Simulation summary

Within r²SCAN+U, monoclinic B4BaMo3O12 [C2] is found to have a VB1–VB2 splitting in the spin channel of the VBM of 0.00 eV.

Within r2SCAN meta-GGA, orthorhombic V-Mn compound V3Mn5 [Cmmm] is found to have a partial DOS of V 3d states at EF per eV and V atom of 0.22 and a partial DOS of Mn 3d states at EF per eV and Mn atom of 0.21.

Within GGA-PBEsol, tetragonal Ti-W-Co compound Ti3WCo2 [P4/mmm] is found to have an electronic DOS in a window of about ±0.4 eV centered on the Fermi energy of 0.940 states/eV per atom.

Within LAK, cubic Ba-Y-Pd compound BaY3Pd [Pm-3m] is found to have a calculated band gap of 0.00 eV.

Within PET-OMAD-S (machine-learned potential), orthorhombic AlIn2Sb3 (aluminum indium antimonide) [Imm2] is found to have a formation enthalpy of 0.02 eV/atom.

Within r2SCAN meta-GGA, tetragonal Eu3Ta2N6 (europium tantalum nitride) [I4/mmm] is found to have a N 2p PDOS per atom integrated over occupied states of 4.0 and a barycentre of the filled part of the N 2p band referenced to the Fermi energy of -2.96 eV.

cubic SrWO4 (strontium tungsten oxide) [Ia-3d] (temperature: 150) was studied in r²SCAN+U, where its relative weight of four-phonon processes in the scattering of heat-conducting phonons at 150 K (r2SCAN+U Boltzmann transport) equals 5.5 %.

Hg on Ag's site in Ag2HgGeS4 [I-42m] (in the growth that favours it most) was studied in r²SCAN with HSE06 band edges, where its formation energy with the Fermi level at midgap equals -0.07 eV.

A random alloy of Ta1.75Ru0.25O5 [C2/c] was studied in r2SCAN meta-GGA, where its mean magnitude of ms(Ru) inside atomic spheres equals 1.33 μ_B.

Holes in Ba2InO3Br [P4/nmm] was studied in r²SCAN+SOC, where its S (900 K, doping 1e+18 cm⁻³) equals 670 μV/K, its S (900 K, doping 1e+19 cm⁻³) equals 472 μV/K, its S (900 K, doping 1e+20 cm⁻³) equals 277 μV/K and its S (900 K, doping 1e+21 cm⁻³) equals 122 μV/K.

A neutral I-site vacancy (V_I) in orthorhombic Rb4AuI3 (rubidium gold iodide) [Cmmm] (μ_I at the I-rich limit) was studied in r²SCAN+rVV10, where its defect formation energy equals 3.65 eV.

Zn3Ga2Al3 [Immm] was studied in r2SCAN meta-GGA, where its shortest Zn–Al bond length equals 2.74 Å, its distance between nearest zinc atoms equals 2.76 Å and its shortest Ga–Al bond length equals 2.82 Å.

Within r²SCAN+rVV10, amorphous indium gallium oxide (Ga/(In+Ga) = 0.26) (remark: a learned potential made the glass) is found to have a harmonic specific heat at 500 K of 0.444 J g⁻¹ K⁻¹ and a harmonic specific heat at 600 K of 0.457 J g⁻¹ K⁻¹.

Within r²SCAN+rVV10, monoclinic C6H4Br2 [P21/c] is found to have a bulk modulus of 11 GPa.

Within r²SCAN+rVV10, InGaSb2 (001) [zincblende (100)] on a GaSb (100) substrate, lattice match 2 is found to have a shortest cross-interface distance d_min of 2.64 Å and an interface dipole energy of 0.01 eV.

monoclinic La-Ag-Zn compound La8Ag2Zn [C2/m] was studied in r2SCAN meta-GGA, where its bulk modulus equals 32 GPa.

Within r2SCAN meta-GGA, tetragonal La-Y-In compound La5YIn4 [P4/mmm] is found to have a d ln μ/d ln V of the magnetic moment μ of 0.12 and a bulk modulus −V(∂P/∂V) of 45.7 GPa.

Within r2SCAN meta-GGA, rhombohedral Sr3ZnPdO6 (strontium zinc palladium oxide) [R-3c] is found to have a constant-volume specific heat capacity at 298 K of 0.430 J g⁻¹ K⁻¹.

Within RPA+ on HSE06's orbitals, vacancy-mediated C diffusion on the O sublattice in rutile O2Ti (charge state 0) (remark: The test that the top is a first-order saddle didn't settle; In earlier runs, with structures that HSE06 relaxed itself, its barrier was 1.49 eV, so r2SCAN's may not suit this or the later methods; this method missed its lab check) is found to have an energy barrier for migration in three dimensions of 1.61 eV.

The (1 2 0) face of orthorhombic LiEr4Ge4 (lithium erbium germanide) [Pnma] was studied in r2SCAN meta-GGA, where its surface formation energy equals 1.22 J/m².

Within r2SCAN meta-GGA, vacancy-mediated S diffusion on the O sublattice in hexagonal La2O3 [P-3m1] (charge state 0) (remark: only the highest hops were relaxed with spin polarisation) is found to have a highest saddle-point energy for solute jumps of 2.82 eV.

the junction between KTaO3 and La0.5Bi0.5Ga0.75Sc0.25O3 grown on AgNbO3(001) was studied in a dielectric-dependent hybrid+SOC (remark: this method failed a lab check: barrier for electrons), where its conduction band offset (La0.5Bi0.5Ga0.75Sc0.25O3 relative to KTaO3) equals 0.868 eV.

Bi2Te2S [P63mc] was studied in rev-vdW-DF2, where its density equals 7.33 g/cm³ and its decomposition energy (negative if stable) equals -14 meV atom⁻¹. As measured, Bi2Te2S (tetradymite, R-3m) has a density of 7.3 g/cm³ (natural mineral).

the Zr3Al3C5 (0001)/SnS (100) interface was studied in r²SCAN+rVV10 with HSE06 band edges (remark: this method failed a lab check: a barrier's change between two metals on one substrate), where its p-type barrier height equals 0.88 eV.

monoclinic F2Pd5Si2 [P21] was studied in r2SCAN meta-GGA, where its density equals 7.29 g/cm³, its decomposition energy (negative if stable) equals 345 meV atom⁻¹, its energy of cohesion equals 4.51 eV/atom and its D(EF) equals 0.30 per eV per atom.

orthorhombic Nd2SSi [Cmcm] was studied in HSE06 hybrid DFT (remark: 4f levels left out), where its calculated band gap equals 0.00 eV.

Within rVV10, fluorite-type F2Mg [Fm-3m] is found to have an average volume per atom of 10.2 A^3/atom. Experimentally, F2Mg (P42/mnm) has a volume of 10.87 Å³/atom (diffraction).

VNi6Ir2 [C2/m] was studied in r2SCAN meta-GGA, where its local magnetic moment on V equals -0.37 μ_B and its local magnetic moment on Ir equals 0.30 μ_B.

monoclinic Nb2SiTe4 [P21/c] was studied in HSE06 hybrid DFT, where its calculated band gap equals 0.38 eV. Measurements on Nb2SiTe4 (monoclinic layered, P21/c) find a band gap of 0.3 eV (single crystal, 77 K, ARPES).

Within r²SCAN+rVV10, I4/mmm TiAl3(112) on Cmcm YSi(010), fit 3 is found to have an ideal work of separation of 1.86 J/m², a shortest film–substrate distance of 2.83 Å and a contact potential difference of 1.74 eV.

Within r2SCAN meta-GGA, orthorhombic AuGeLa4N [Cmcm] is found to have an imaginary part of the interband dielectric function at 0.5 eV of 43, an imaginary part of the interband dielectric function at 0.75 eV of 29, an imaginary part of the interband dielectric function at 1 eV of 27, an imaginary part of the interband dielectric function at 1.25 eV of 25, an imaginary part of the interband dielectric function at 1.5 eV of 21 and an imaginary part of the interband dielectric function at 2 eV of 14.

orthorhombic Y-Ru-Ga compound YRu2Ga3 [Cmcm] was studied in r2SCAN meta-GGA, where its λ_dip (reflectance) equals 400 nm and its minimum reflectance of the dip equals 33 %.